Calculated properties

crystal; space group; case; method; remark; result; observed
YSeS; Immm; -; r²SCAN; has imaginary modes; "wavenumber of the most imaginary phonon mode -97 cm^-1; phonon cut-off frequency ν_max 323 cm^-1; highest Γ-point LO phonon wavenumber 319 cm^-1"; -
Ti₂Fe₂Pt₂GaAl; P-4m2, No. 115; -; r²SCAN; -; magnitude of the spin contribution to the iron magnetic moment in the presence of SOC 2.12 μ_B; -
Ni2BiTe; P-6m2; -; r²SCAN; -; "reflectance at 450 nm 47 %; reflectance at 550 nm 54 %; reflectance at 633 nm 65 %; reflectance at 650 nm 66 %"; -
CsYP₂Se₅S₂; C2, No. 5; -; r²SCAN+rVV10 shifted to the HSE06 gap; -; "refractive index in the long-wavelength limit 2.31; electronic dielectric constant 5.35; n at 589 nm 2.48; birefringence in the long-wavelength limit 0.110; birefringence (λ = 589 nm) 0.193; direct absorption onset at α = 1 μm⁻¹ 2.67 eV"; -
Sc6NiSe2; P-62m; -; r²SCAN; -; density of states at the Fermi level 1.02 per eV per atom; -
BaBe₁₃; Fm-3c, No. 226; -; r²SCAN; metallic, and in good metals electrons carry most of the heat; "ratio of bulk to shear moduli (K/G) 0.90; longitudinal wave velocity 8.86 km/s; transverse speed of sound 5.93 km/s; mean acoustic wave velocity 6.48 km/s; Debye temperature (ΘD) 875 K; κ_min 2.4 W/(m K)"; -
Y₄Pt₃Cu; Pmm2, No. 25; -; r²SCAN; -; "Cu-site Vzz -4.18 ×10²¹ V/m²; quadrupole asymmetry parameter for copper 0.75; absolute value of eQV_zz/h at the copper nucleus 22.2 MHz; highest-frequency Cu NQR line 12.1 MHz"; -
fcc Al; -; absolute temperature 600 K; r²SCAN; -; "median MFP of heat-carrying phonons 4.8 nm; median phonon group velocity (heat-carrying modes) 3.5 km/s; median phonon scattering time for heat-carrying modes 1.1 ps"; -
Ba₃Mn₂TiO₉; P6₃/mmc, No. 194; -; r²SCAN with spin–orbit coupling; -; "magnetocrystalline anisotropy constant -0.14 MJ/m³; MCA energy -0.083 meV per magnetic atom"; -
Au7P10I; P-31m; -; r²SCAN; -; static relative permittivity 17; -
HfNbCN; P3m1, No. 156; Mo-for-Hf substitution (MoHf) (next to 6 N), 12.5% Mo-doped; r²SCAN; -; "a-axis length 3.103 Å; unit cell dimension c 10.88 Å; mean dopant–neighbour distance over the 6 closest atoms 2.234 Å; relative variation of the volume per atom -0.960 %"; -
HoAgS₂; P4₃2₁2, No. 96; -; r²SCAN; -; volume 22 Å3/atom; HoAgS2 (P21): volume = 21.78 Å³/atom (diffraction)